| Formula | Symmetry | System | experiment | Functional | Remark | Result |
|---|---|---|---|---|---|---|
| Hf2ZnN | Cmcm, no. 63 | - | - | PET-OMat-S (machine-learned potential) | - | formation enthalpy -1.06 eV/atom |
| Sr7Bi3O2 | I4/mmm, no. 139 | - | - | MACE-MPA-0 (machine-learned potential) | without LO-TO splitting | highest phonon wavenumber at q = 0 (without LO–TO splitting) 215 cm^-1 |
| silicon ditelluride (SiTe2) | P21/c, no. 14 | - | - | r2SCAN+rVV10 | - | cv at 298 K 0.243 J g⁻¹ K⁻¹ |
| ScIn2AlN4 | I-4 | - | - | PET-OMAD-S (machine-learned potential) | - | isotropic shear modulus μ (Hill approximation) 54.95 GPa; aggregate Young's modulus Y (VRH) 146.7 GPa; C11 192.9 GPa; C12 124.7 GPa; C13 125.9 GPa; C33 194.3 GPa |
| LiNb2O5 | Cmcm, no. 63 | - | - | DFT-r2SCAN | - | Nb–O nearest-neighbor distance 1.84 Å; Li–O nearest-neighbor distance 1.94 Å |
| SrMg2Cu9 | P63/mmc, no. 194 | - | - | DFT-r2SCAN | - | width of the photon-energy range with hyperbolic dispersion 0.00 eV; interband ε2 averaged over 800–2500 nm 54 |
| MgAgAs-type HoAuSn | - | - | - | DFT-r2SCAN | - | formation enthalpy -0.97 eV/atom |
| Sc8RuSn2 | Immm, no. 71 | - | - | DFT-r2SCAN | - | electric field gradient Vzz at Ru -13.8 ×10²¹ V/m²; Ru-site field-gradient asymmetry parameter 0.29; modulus of the ruthenium nuclear quadrupole coupling e²Qq/h 154 MHz; highest ν_NQR(Ru) 45.4 MHz; electric field gradient Vzz at Sn -3.58 ×10²¹ V/m²; Sn-site field-gradient asymmetry parameter 0.53 |
| ordered Rb1.5K0.5S | P-4m2, no. 115 | - | - | r2SCAN+rVV10 | - | rms vibrational amplitude of rubidium along a single axis at T = 0 K 0.055 Å; rms vibrational amplitude of potassium along a single axis at T = 0 K 0.068 Å; rms vibrational amplitude of sulfur along a single axis at T = 0 K 0.064 Å |
| ordered Ba0.5Sr0.5Ga | P4/mmm, no. 123 | - | - | DFT-r2SCAN | - | unscreened Drude plasma frequency ħω_p 4.61 eV; minimum unscreened ħω_p over polarizations 3.23 eV; lowest bulk plasmon energy 3.89 eV; extent of the optically clear region above the plasmon energy 0.00 eV; −Re(ε)/Im(ε) at a wavelength of 633 nm 0.39; opaque-surface solar absorptance α_sol 37 % |
| Ba6Pt2P | C2/m, no. 12 | - | - | r2SCAN+rVV10 | - | interband ε2 averaged over 800–2500 nm 17 |
| Li2AuSb | F-43m, no. 216 | compare: elements | volume 16.71 Å³/atom (diffraction) | DFT-PBEsol | - | volume V from the PBE functional revised for solids (PBEsol) 17.23 A^3/atom; E_form at the PBEsol level -0.552 eV/atom |
| (112) LuUO4 surface | I41/amd, no. 141 | - | - | DFT-r2SCAN | - | surface energy γ 0.77 J/m2 |
| La6Si7Br3 | Pmmn, no. 59 | - | - | DFT-r2SCAN | - | La 5d PDOS at EF (states/eV/La atom) 0.36; La 4f PDOS at EF (states/eV/La atom) 0.066; Si 3p PDOS at EF (states/eV/Si atom) 0.14; Br 4p PDOS at EF (states/eV/Br atom) 0.016 |
| RhPd5 | P4/mmm, no. 123 | - | - | DFT-r2SCAN | - | Curie point temperature 602 K; mean-field ordering temperature 1020 K; Curie-Weiss temperature θCW 896 K; magnon bandwidth W 1070 meV |
| Cs2AgAuTe2 | P-6m2, no. 187 | uniaxially strained by -0.5% along [0001] | - | DFT-PBEsol | - | lowest Γ-point phonon frequency excluding acoustic modes (imaginary reported as negative) 31.64 cm^-1 |
| Ti36N42H | P3 | no spin | - | DFT-r2SCAN | - | theoretical density 4.88 g/cm^3; cohesive energy per atom 6.49 eV/atom; density of states at the Fermi level 0.222 per eV per atom |
| zinc-blende aluminum nitride | - | - | zone-centre TO phonon 655 cm⁻¹ (zincblende) | r2SCAN+rVV10 | - | zone-center TO phonon frequency 667 cm^-1 |
| KCoRhCl6 | C2, no. 5 | - | - | DFT-HSE06 | - | calculated bandgap 3.43 eV |
| langasite-type CNGS | - | - | - | DFT-r2SCAN | - | rms vibrational amplitude of calcium along a single axis at T = 298 K 0.124 Å; rms vibrational amplitude of gallium along a single axis at T = 298 K 0.080 Å; rms vibrational amplitude of niobium along a single axis at T = 298 K 0.074 Å; rms vibrational amplitude of silicon along a single axis at T = 298 K 0.080 Å; rms vibrational amplitude of oxygen along a single axis at T = 298 K 0.105 Å |
| lutetium monotelluride (LuTe) | P63/mmc, no. 194 | - | - | r2SCAN+rVV10 | - | plasma frequency ωp along a 3.45 eV; b-axis plasma frequency 3.45 eV; c-axis plasma frequency 4.05 eV; ħω_p (largest principal component) 4.05 eV |
| Li4YNp3Se8 | R-3m | - | - | r2SCAN shifted to the HSE06 gap | - | n∞ 2.63; electronic dielectric constant 6.93; real refractive index (589 nm) 3.05; long-wavelength birefringence 0.320; birefringence at 589 nm 0.670; photon energy at which the direct absorption coefficient reaches 1 μm⁻¹ 1.47 eV |
| BeCr2S4 | Fd-3m | - | - | DFT-r2SCAN | - | theoretical density 3.53 g/cm^3; energy relative to the most stable decomposition products -9 meV/atom; cohesive energy per atom 4.33 eV/atom |
| cristobalite-type PNO | I212121, no. 24 | biaxial ε∥ = +1%, (010) plane | - | DFT-PBEsol | - | lowest Γ-point phonon frequency excluding acoustic modes (imaginary reported as negative) 205.9 cm^-1; mean κ_lat (T = 300 K) 45.35 W/(m·K); mean phonon thermal conductivity κph at 300 K, excluding phonon-isotope scattering 45.40 W/(m·K) |
| Pd2PtSe4 | Imma, no. 74 | - | - | DFT-r2SCAN | - | unscreened Drude plasma frequency ħω_p 2.22 eV; minimum unscreened ħω_p over polarizations 2.10 eV; lowest bulk plasmon energy 19.28 eV; −Re(ε)/Im(ε) at a wavelength of 633 nm 0.07; opaque-surface solar absorptance α_sol 46 %; T_lum (film thickness 10 nm) 26 % |
| (011) Mn3Fe9Si4 surface | Amm2, no. 38 | - | - | DFT-r2SCAN | - | surface energy γ 1.92 J/m2 |
| TaNi3 | Pmmn | at 600 K | - | DFT-r2SCAN | - | cutoff frequency for 50% of the phonon heat transport 85 cm^-1; cutoff frequency for 90% of the phonon heat transport 200 cm^-1 |
| Sr3SiO | Pnma, no. 62 | Cl dopant on an O site | - | a hydrogen-like model (on r2SCAN+rVV10's band mass) | a hydrogen-like estimate | depth of the defect donor level from the conduction band edge (HSE06 hybrid functional) 0.00 eV; HSE06 ionization energy of the deepest defect level, measured from the nearer band edge 0.00 eV |
| K2Dy2USe6 | C2/m, no. 12 | - | - | r2SCAN+rVV10 | - | formation enthalpy -1.90 eV/atom |
| Ga3AlP4 | P-43m | (110) surface, ending in GaAlP2 over Ga2P2, from the bulk band edges | - | DFT-HSE06 | - | conduction band minimum below the vacuum level 3.56 eV |
| TaMo4 | R-3m | - | - | OFR2 | - | calculated bandgap 0.00 eV |
| Mo2Co3Rh3 | Amm2, no. 38 | - | - | DFT-r2SCAN | - | Mo 4d PDOS at EF (states/eV/Mo atom) 0.69; Co 3d PDOS at EF (states/eV/Co atom) 0.67; Rh 4d PDOS at EF (states/eV/Rh atom) 0.60 |